Calculations on ScCoNiIn [F-43m, No. 216] with r2SCAN yield an average volume per atom of 15.3 A^3/atom.
Calculations on LiPdGe [P6_3/mmc, No. 194] with r2SCAN yield an average volume per atom of 14.7 A^3/atom.
With r2SCAN, we obtain for MnIrGe [P-62m, No. 189] an average volume per atom of 14.7 A^3/atom.
With r2SCAN, we obtain for barium monoferrite (BaFe2S4) [I4/m] an average volume per atom of 23.0 A^3/atom.
Calculations on LiTb5Sn3 [P63/mcm] with r2SCAN yield an average volume per atom of 26.8 A^3/atom. Experiment gives LiTb5Sn3 (P63/mcm) a volume of 25.69 Å³/atom (293 K, diffraction).
With r2SCAN, we obtain for La5Au2Sb [I4/mcm, No. 140] an average volume per atom of 30.9 A^3/atom.
Calculations on AgCu2In5 [Cm, No. 8] (under biaxial strain of -0.8% in the (001) plane) with PBEsol yield an average volume per atom of 19.8 A^3/atom.
With r2SCAN, we obtain for Y2Ag2Si3 [Cmcm, No. 63] an average volume per atom of 19.2 A^3/atom.
Calculations on stannite-type Cu2HgSnTe4 with r2SCAN yield an average volume per atom of 30.5 A^3/atom.
With PBEsol, we obtain for Mg5Pt6In [P4/mmm, No. 123] an average volume per atom of 15.7 A^3/atom.
Calculations on NbSeO4 [Pnma, No. 62] with HSE06+D3 yield an average volume per atom of 13.9 A^3/atom.
With PBEsol, we obtain for ordered Zr6Al0.5Ga0.5O [R-3, No. 148] (under biaxial strain of +0.5% in the (0001) plane) an average volume per atom of 19.2 A^3/atom.
Calculations on V3CrC [C2/m, No. 12] with r2SCAN yield an average volume per atom of 11.6 A^3/atom.
Calculations on BiMnO3 [C2/c] with BEEF-vdW yield an average volume per atom of 12.7 A^3/atom.
With r2SCAN+rVV10, we obtain for YMnInSe3 [P2_1/m, No. 11] an average volume per atom of 27.6 A^3/atom.
Calculations on Nb10Ga6N [P-31m, No. 162] with r2SCAN yield an average volume per atom of 16.0 A^3/atom.